Experimental results

| composition | cell volume V [Å³], measured |
|---|---|
| Ce2NiB10 (Pbam, Z = 2, diffraction) | 267.4 |
| Ho2O3 (Ia-3, 80 atoms per cell, diffraction) | 1193 |